| formula | symmetry | method | result | expt. |
|---|---|---|---|---|
| ordered Si0.5Ge0.5 | I212121 | r²SCAN | lowest optical-branch frequency at the BZ center (negative for an imaginary mode) 106.8 cm^-1; αV/3 (300 K) 4.034 10⁻⁶/K; heat-capacity-weighted average of the mode Grüneisen parameters at 300 K 0.616; CP(T = 300 K) 21.44 J/(mol K); S at 298.15 K 24.78 J/(mol K) | - |
| strontium ruthenium arsenide SrRu2As2 | I4/mmm | GGA-PBEsol | lowest optical-branch frequency at the BZ center (negative for an imaginary mode) 103.8 cm^-1; αV/3 (300 K) 15.00 10⁻⁶/K; heat-capacity-weighted average of the mode Grüneisen parameters at 300 K 1.387; CP(T = 300 K) 120.20 J/(mol K); S at 298.15 K 168.45 J/(mol K) | heat capacity = 120 J/(mol K) (polycrystal, 295 K, PPMS calorimetry) |
| Y3Al intermetallic | Pm-3m | PET-OMAD-S (machine-learned potential) | lowest optical-branch frequency at the BZ center (negative for an imaginary mode) 118.9 cm^-1; αV/3 (300 K) 14.12 10⁻⁶/K; heat-capacity-weighted average of the mode Grüneisen parameters at 300 K 1.357; CP(T = 300 K) 97.60 J/(mol K); S at 298.15 K 152.20 J/(mol K) | - |
| HfPtPd2 intermetallic | P4/mmm | GGA-PBEsol | lowest optical-branch frequency at the BZ center (negative for an imaginary mode) 109.0 cm^-1; αV/3 (300 K) 8.704 10⁻⁶/K; heat-capacity-weighted average of the mode Grüneisen parameters at 300 K 2.272; CP(T = 300 K) 98.08 J/(mol K); S at 298.15 K 146.52 J/(mol K) | - |
| vanadium tin nitride V3SnN | Pm-3m | GGA-PBEsol | lowest optical-branch frequency at the BZ center (negative for an imaginary mode) 178.0 cm^-1; αV/3 (300 K) 8.539 10⁻⁶/K; heat-capacity-weighted average of the mode Grüneisen parameters at 300 K 1.919; CP(T = 300 K) 112.25 J/(mol K); S at 298.15 K 134.35 J/(mol K) | - |
| wakefieldite (YVO4) | - | GGA-PBEsol | lowest optical-branch frequency at the BZ center (negative for an imaginary mode) 87.88 cm^-1; αV/3 (300 K) 3.815 10⁻⁶/K; heat-capacity-weighted average of the mode Grüneisen parameters at 300 K 0.664; CP(T = 300 K) 111.72 J/(mol K); S at 298.15 K 115.50 J/(mol K) | linear thermal expansion coefficient = 7.3 10⁻⁶/K, heat capacity = 104 J/(mol K) (single crystal, 300 K) |
| AlN | P42/mnm | PET-OMAD-S (machine-learned potential) | lowest optical-branch frequency at the BZ center (negative for an imaginary mode) 137.5 cm^-1; αV/3 (300 K) 3.194 10⁻⁶/K; heat-capacity-weighted average of the mode Grüneisen parameters at 300 K 0.733; CP(T = 300 K) 31.04 J/(mol K); S at 298.15 K 21.66 J/(mol K) | AlN (P63mc): heat capacity = 30 J/(mol K) (298 K), standard entropy = 20.17 J/(mol K) (298.15 K); AlN (wurtzite, P63mc): linear thermal expansion coefficient = 4 10⁻⁶/K |
| Zr3Ga intermetallic | Pm-3n | GGA-PBEsol | lowest optical-branch frequency at the BZ center (negative for an imaginary mode) 118.5 cm^-1; αV/3 (300 K) 9.243 10⁻⁶/K; heat-capacity-weighted average of the mode Grüneisen parameters at 300 K 1.493; CP(T = 300 K) 99.92 J/(mol K); S at 298.15 K 148.20 J/(mol K) | - |
| SnPbSi2O8 | P2/m | r²SCAN | lowest optical-branch frequency at the BZ center (negative for an imaginary mode) 115.0 cm^-1; αV/3 (300 K) 4.880 10⁻⁶/K; heat-capacity-weighted average of the mode Grüneisen parameters at 300 K 1.228; CP(T = 300 K) 208.8 J/(mol K); S at 298.15 K 189.2 J/(mol K) | - |
| calcium cadmium arsenide CaCd2As2 | P-3m1 | PET-OMAD-S (machine-learned potential) | lowest optical-branch frequency at the BZ center (negative for an imaginary mode) 64.95 cm^-1; αV/3 (300 K) 15.41 10⁻⁶/K; basal-plane linear expansion coefficient α⊥ at 300 K 12.13 10⁻⁶/K; linear thermal expansion coefficient parallel to the c axis at 300 K 21.96 10⁻⁶/K; heat-capacity-weighted average of the mode Grüneisen parameters at 300 K 1.426; CP(T = 300 K) 122.80 J/(mol K) | - |
| NiAl5 intermetallic | C2/m | r²SCAN | lowest optical-branch frequency at the BZ center (negative for an imaginary mode) 124.6 cm^-1; αV/3 (300 K) 15.96 10⁻⁶/K; heat-capacity-weighted average of the mode Grüneisen parameters at 300 K 2.115; CP(T = 300 K) 139.14 J/(mol K); S at 298.15 K 157.92 J/(mol K) | - |
| Sc2AlN3 | P-3m1 | GGA-PBEsol | lowest optical-branch frequency at the BZ center (negative for an imaginary mode) 185.8 cm^-1; αV/3 (300 K) 7.841 10⁻⁶/K; basal-plane linear expansion coefficient α⊥ at 300 K 7.664 10⁻⁶/K; linear thermal expansion coefficient parallel to the c axis at 300 K 8.194 10⁻⁶/K; heat-capacity-weighted average of the mode Grüneisen parameters at 300 K 1.789; CP(T = 300 K) 110.88 J/(mol K) | - |